Calculated properties

r²SCAN run on intermetallic NbPt2 (No. 71), under biaxial strain of +0.8% in the (001) plane finished: a-axis length = 2.829 Å, lattice parameter b = 4.002 Å, lattice constant c = 8.466 Å, crystal density = 16.74 g/cm3, nearest-neighbor distance averaged over all atoms = 2.800 Å, distance from niobium to the closest atom in its first coordination shell = 2.820 Å [expt.: NbPt2 (Immm): a = 2.801, b = 3.951, c = 8.459 Å (diffraction, on the paper's own axes)]
GGA-PBEsol run on AlInGa2P3As (Cm) (remark: doubtful) finished: static εr = 13.2
GW (G0W0@r²SCAN) run on barium tungsten oxide (Ba3W2O9) (No. 166) finished: calculated direct gap Eg^dir = 4.52 eV, Z factor at the valence band edge = 0.75, quasiparticle renormalization factor Z at the CBM = 0.80, calculated Eg^SOC = 4.44 eV, calculated direct gap Eg,dir with spin-orbit coupling included = 4.44 eV
r²SCAN+rVV10 run on lithium zinc gallium selenide (LiZn2GaSe4) (No. 121) finished: crystal density = 4.81 g/cm3, energy above the convex hull of competing phases = 3 meV/atom, cohesive energy per atom = 3.29 eV/atom
r²SCAN run on Sr3Au4In (Immm) finished: lightness (L*) = 74, a* coordinate in CIELAB color space = 3, CIELAB b* = 1, CIE 1976 a,b chroma = 3
r²SCAN run on sodium platinum uranium sulfide (NaPtUS3) (No. 63) finished: magnetic moment = 0.00 Bohr magnetons per atom
r²SCAN run on intermetallic TiV4Ir5 (No. 51) finished: nearest-neighbour spacing d(V–V) = 2.52 Å, minimum V–Ir interatomic distance = 2.54 Å, nearest-neighbour spacing d(Ti–Ti) = 2.55 Å, minimum Ti–Ir interatomic distance = 2.61 Å
r²SCAN run on magnesium ruthenium gallium phosphide (Mg2Ru5GaP2) (No. 127) finished: average Bader volume of Mg = 5.5 Å^3, average Bader volume of Ru = 18.7 Å^3, average Bader volume of Ga = 12.6 Å^3, average Bader volume of P = 12.7 Å^3
GGA-PBEsol run on calcium ruthenium antimonide (CaRu2Sb2) (No. 139), using the LaRu2Sb2 cell parameters finished: lowest Γ-point phonon frequency excluding acoustic modes (imaginary reported as negative) = 100.0 cm-1, basal-plane ρe-ph at room temperature = 32.66 μΩ·cm, c-axis resistivity due to electron-phonon scattering at room temperature = 16.75 μΩ·cm, electron-phonon coupling constant λ = 0.261, conduction-electron mean free path at room temperature = 8.994 nm
r²SCAN+U run on manganese titanium oxide (Mn3TiO6) (No. 1) finished: average electron effective mass = 2.80 m₀
r²SCAN+U run on Co2(OH)3Cl (No. 12), temperature: 300 K finished: lattice thermal conductivity = 4.4 W/m·K, isotopically pure lattice thermal conductivity = 4.4 W/m·K, phonon thermal conductivity for a grain size of 100 nm = 3.3 W/m·K, lattice thermal diffusivity (D_lat) = 1.8 mm²/s, CV/V = 2.47 MJ/(m³ K)
r²SCAN+rVV10 run on rubidium scandium hafnium sulfide (Rb3Sc3HfS8) (No. 166) finished: magnitude of CQ(Sc) = 2.91 MHz, position of the highest-frequency peak in the scandium NQR spectrum = 0.598 MHz, principal EFG component Vzz at the Hf site = 2.59 ×10²¹ V/m², asymmetry parameter of the electric field gradient at Hf = 0.00, magnitude of CQ(Hf) = 211 MHz, position of the highest-frequency peak in the hafnium NQR spectrum = 45.3 MHz
r²SCAN+DMFT at 600 K with a fixed double counting, paramagnetic run on W3Co3N (Fd-3m), double counting: fixed, kelvin: 600 finished: gap in the paramagnetic DMFT spectral function = 0.0 eV, correlation-induced mass enhancement calculated with DMFT = 1.34
r²SCAN run on intermetallic SrMg4Pd2 (No. 136) finished: average Bader charge of Sr = 1.36 e, average Bader charge of Mg = 1.29 e, average Bader charge of Pd = -3.27 e
r²SCAN run on ZrPt9In2 (P4/mmm) finished: unscreened intraband plasma energy = 3.63 eV, lowest bare plasma energy over all polarisations = 3.44 eV, energy of the lowest-lying plasmon = 23.00 eV, total solar absorptance of an opaque surface = 40 %, fraction of daylight transmitted by a 10-nm-thick film = 11 %, width of the photon-energy range with hyperbolic dispersion = 0.00 eV
r²SCAN run on lutetium gallium sulfide (Lu5GaS9) (No. 2) finished: average electron effective mass = 0.59 m₀